Calculated properties

Compound & Symmetry & Case & Method & Remark & Calculated band gap [eV] & measured \\
\hline
LaYRuCu(110) slab & F$\bar{4}$3m & 7.3 Å thick film & HSEsol+SOC & - & 0.00 & - \\
AlGa2N2P & Imm2 & - & DFT-PBEsol & doubtful: the gap is so narrow that the bands may be crossed or inverted & 0.07 & - \\
BaSr3Cl8 & I4/mmm & - & hybrid DFT (HSE06) & - & 6.61 & - \\
Pd4Ag2Hg & Immm & - & hybrid DFT (HSE06) & - & 0.00 & - \\
Sr$_{2}$Zr$_{3}$O$_{8}$ & C2/m & at 8 GPa & RS-DDH & - & 6.52 & - \\
NaCaLaF$_{6}$ & P3 & biaxially strained by -2% in the (0001) plane & DD-RSH-CAM & - & 13.58 & - \\
CsCrUO$_{6}$ & P2$_{1}$/c & - & hybrid DFT (HSE06) & - & 3.50 & - \\
rocksalt SnP & Fm$\bar{3}$m & - & DFT (r2SCAN) & - & 0.00 & - \\
SrZn$_{4}$O$_{5}$ & P3m1 & - & hybrid DFT (HSE06) & - & 1.53 & - \\
Mg4ScRh5 & P4/mmm & - & rMS-RPBEl & - & 0.00 & - \\
BaSr3Ti2Ge2O12 & Pn-3m & - & hybrid DFT (HSE06) & - & 4.41 & - \\
TiGeSi & C2/c & - & DFT (r2SCAN) & - & 0.00 & - \\
Li$_{2}$MgUTe$_{4}$ & P2/m & - & hybrid DFT (HSE06) & - & 1.61 & - \\
ordered Ga$_{0.2}$Al$_{0.8}$N & Immm & [010] axis strained uniaxially by -1.5% & hybrid DFT (HSE06) & - & 4.63 & - \\
Y$_{2}$ScAg(110) slab & P4/mmm & 4.9 Å thick film & hybrid DFT (HSE06) & - & 0.00 & - \\
Ta$_{2}$Mn$_{3}$Ge & R$\bar{3}$m & spin-parallel state & PBEsol+SOC & - & 0.00 & - \\
Ru3LiSi2 & P4/mmm & - & hybrid DFT (HSE06) & - & 0.00 & - \\
Ca5TiSn4(BO3)10 & P-1 & - & hybrid DFT (HSE06) & - & 4.99 & - \\
MgHf$_{3}$N$_{4}$ & Pm$\bar{3}$m & shear strain of +1.2% between the [001] and [110] directions & hybrid DFT (HSE06) & - & 0.00 & - \\
NaNbS$_{2}$ & P6$_{3}$/mmc & - & hybrid DFT (HSE06) & - & 1.11 & - \\
Na$_{3}$Si$_{3}$N$_{5}$ & P$\bar{1}$ & - & DFT (r2SCAN) & - & 3.47 & - \\
BaSrPt & I4mm & - & HISS & - & 0.00 & - \\
zero-dimensional perovskite Cs$_{4}$PbBr$_{6}$ & R$\bar{3}$c & at the r2SCAN+rVV10 geometry & HISS & - & 5.03 & optical gap = 3.6 eV (powder, 295 K, diffuse reflectance) \\
K$_{2}$SiSeS$_{2}$ & C2/m & - & hybrid DFT (HSE06) & - & 3.35 & - \\